First-principles data

We ran DFT (r2SCAN) on SrAuF4 (I4/mcm) and found that its total magnetic moment per atom is 0.0 μ_B/atom.
When Mg14CoMnO16 (Pmmm) is calculated with r2SCAN+U, the total magnetic moment per atom is 0.0 μ_B/atom.
We ran r2SCAN+rVV10 on NbScSe4 (P3, trigonal) (remark: the magnetic order is undecided) and found that its total magnetic moment per atom is 0.2 μ_B/atom.
When AuAgSc3 (Cmcm, orthorhombic) is calculated with DFT (r2SCAN), the total magnetic moment per atom is 0.0 μ_B/atom.
When a (110) film of ThSb (~11 Å thick, outermost Th replaced by Gd) is calculated with DFT (r2SCAN), the total magnetic moment per atom is 2.0 μ_B/atom.
When fct PtCo is calculated with DFT (r2SCAN), the total magnetic moment per atom is 1.2 μ_B/atom. Measurements on PtCo (P4/mmm) find a net moment of 1.2 μB/atom.
We ran DFT (r2SCAN) on MgZn10Al18HfO40 (C2/m) and found that its total magnetic moment per atom is 0.0 μ_B/atom.
When AgInZrTe4 (P4/nmm) is calculated with r2SCAN+rVV10, the total magnetic moment per atom is 0.0 μ_B/atom.